Q: What does r2SCAN+D3(BJ)-ATM give for C3H7NO2Te [P212121]?
A: The volume is 10.7 Å³ per atom.

Q: What does HSE12s+SOC give for SO3 [Pnma] (remark: doubtful: it relaxed to a cell whose proportions differ from the given one's by over 8%)?
A: The volume is 12.1 Å³ per atom.
When SO3 (Pna21) is measured, the volume is 14.49 Å³/atom (diffraction).